V<sub>3</sub>Si<sub>4</sub>O<sub>10</sub>F<sub>2</sub> (space group C2/m, monoclinic) by r²SCAN+rVV10 => volume 11.9 Å³/atom
KZrSe<sub>2</sub> (space group R-3m, rhombohedral) by r²SCAN+rVV10 => volume 25.1 Å³/atom
Ag3GeS3Cl (space group Cmc21) by r²SCAN+rVV10 => volume 22.1 Å³/atom
rutile SnO<sub>2</sub> (space group P4<sub>2</sub>/mnm, tetragonal) by MACE-MPA-0 (machine-learned potential) => volume 12.5 Å³/atom; vs lab value: volume 11.91 Å³/atom (diffraction)
AgCuInGaSe<sub>4</sub> (space group I-4, tetragonal) by r²SCAN+rVV10 => volume 24.3 Å³/atom
MgAlSiN<sub>3</sub> (space group P2<sub>1</sub>, monoclinic) by r2SCAN => volume 10.5 Å³/atom
HfTi2B4 (space group Immm) by r2SCAN => volume 10.3 Å³/atom
wurtzite BeO (space group P6<sub>3</sub>mc, hexagonal), (0001) biaxial strain, ε = -1.5% by MACE-MPA-0 (machine-learned potential) => volume 6.9 Å³/atom; vs lab value: unstrained BeO (P63mc): volume 6.90 Å³/atom (diffraction)
cubic CdS (space group F-43m, cubic) by LDA => volume 24.0 Å³/atom; vs lab value: volume 24.81 Å³/atom (diffraction)
CsCl-type MgY, +2.4% axial strain in the [110] direction by MEAM (force field) => volume 26.9 Å³/atom; vs lab value: unstrained MgY (Pm-3m): volume 27.20 Å³/atom (diffraction)
Sc<sub>2</sub>InN<sub>3</sub> (space group P-3m1, trigonal) by LDA => volume 11.4 Å³/atom
AlAg (space group Pmma, orthorhombic), (3,3) superlattice by WC => volume 16.5 Å³/atom; vs lab value: AlAg (R-3m): volume 17.18 Å³/atom (diffraction)